- dimolybdenum nitride (Mo$_{2}$N) (space group P$\bar{3}$1m): rMS-RPBEl atomic volume 12.2 Å3/atom; vs expt.: Mo2N (I41/amd): volume = 11.76 Å³/atom (diffraction)
- YRuPO (space group P4/nmm): SevenNet-l3i5 (machine-learned potential) atomic volume 16.1 Å3/atom
- Zr$_{15}$GeO$_{32}$ (space group I$\bar{4}$2m): DFT-r2SCAN atomic volume 11.2 Å3/atom
- Nb5V2 (space group I4/mmm), -1.2% biaxial strain in the (001) plane: SevenNet-l3i5 (machine-learned potential) atomic volume 16.7 Å3/atom
- CrGe$_{2}$ (space group P6$_{2}$22): B3LYP atomic volume 14.1 Å3/atom
- LuCo$_{4}$Ga (space group F$\bar{4}$3m): DFT-r2SCAN atomic volume 13.5 Å3/atom
- ZrGa$_{7}$ (space group Fm$\bar{3}$m): DFT-HSE06 atomic volume 17.9 Å3/atom
- PtAg (space group Fd$\bar{3}$m): PET-MAD-S 1.6 (machine-learned potential) atomic volume 16.1 Å3/atom
- Pt (space group Fm-3m): r²SCAN+D4 atomic volume 15.2 Å3/atom; vs expt.: volume = 15.09 Å³/atom (diffraction)
- LaCr3Sn (space group P21/m): DFT-r2SCAN atomic volume 20.9 Å3/atom
- Ga$_{2}$GeO$_{5}$ (space group Pnma): DFT-r2SCAN atomic volume 11.9 Å3/atom
- K$_{2}$CdCl$_{4}$ (space group C2/m): DFT-PBEsol atomic volume 26.8 Å3/atom
- Na$_{3}$AgSn$_{2}$O$_{6}$ (space group C2/m): DFT-r2SCAN atomic volume 12.4 Å3/atom
- Ta2GeC (space group P63/mmc): revTPSS atomic volume 13.9 Å3/atom
- Al3PAsSb (space group Cm), at 0.5 GPa: DFT-HSE06 atomic volume 23.8 Å3/atom
- rock-salt YAs (space group Fm-3m): DFT-PBEsol atomic volume 23.7 Å3/atom; vs expt.: volume = 24.21 Å³/atom (diffraction)
- CoCu (space group P3m1), at 2 GPa: MACE-MPA-0 (machine-learned potential) atomic volume 11.3 Å3/atom
- Ho3Al5O12 (space group Ia-3d): DFT-r2SCAN atomic volume 10.7 Å3/atom
- Nb$_{12}$CuAl$_{3}$ (space group Pmmm): DFT-r2SCAN atomic volume 17.2 Å3/atom
- Li$_{4}$F$_{3}$ (space group R$\bar{3}$m): r²SCAN+rVV10 atomic volume 9.5 Å3/atom
- MoPt2Se5Te (space group Cm), +1.5% uniaxial strain along [010]: optPBE-vdW atomic volume 24.5 Å3/atom
- ordered Ge$_{0.7}$Sn$_{0.3}$ (space group Imm2): GFN1-xTB (tight binding) atomic volume 26.5 Å3/atom
- Ga3Al3P2Sb4 (space group P3m1), -1.5% uniaxial strain along [11-20]: DFT-r2SCAN atomic volume 25.9 Å3/atom
- Sc$_{5}$Co$_{4}$Ru (space group P4/mmm): DFT-r2SCAN atomic volume 15.7 Å3/atom
- orthorhombic bismuth selenide, -1.5% uniaxial strain along [010]: DFT-PBEsol atomic volume 27.3 Å3/atom; vs expt.: unstrained Bi2Se3 (Pnma): volume = 28.11 Å³/atom (diffraction)
- KAmO$_{3}$ (space group Pm$\bar{3}$m): DFT-r2SCAN atomic volume 15.2 Å3/atom
- In$_{2}$B$_{3}$N$_{2}$Sb$_{3}$ (space group Imm2): DFT-PBEsol atomic volume 17.3 Å3/atom
- beta-oxalic acid, at 2 GPa: r²SCAN+D3(BJ) atomic volume 8.4 Å3/atom; vs expt.: C2H2O4 (P21/c) at ambient pressure: volume = 9.77 Å³/atom (264 K, diffraction)
- CsCaNpBr$_{6}$ (space group P$\bar{3}$1c): r²SCAN+rVV10 atomic volume 40.9 Å3/atom
- CuO (space group P-1): r²SCAN+U+rVV10 atomic volume 9.8 Å3/atom; vs expt.: CuO (C2/c): volume = 10.11 Å³/atom (diffraction)
- Zr$_{2}$Al$_{3}$ (space group Fdd2): DFT-r2SCAN atomic volume 18.6 Å3/atom
- WMn$_{3}$Pd$_{12}$ (space group P4/mmm): DFT-r2SCAN atomic volume 14.9 Å3/atom